Calculated properties

| formula | space group | theory | volume [Å³ per atom] | experiment |
|---|---|---|---|---|
| trigonal PtRb₂C₂ | P3̄m1 | DFT (r2SCAN) | 26.3 | volume = 26.08 Å³/atom (diffraction) |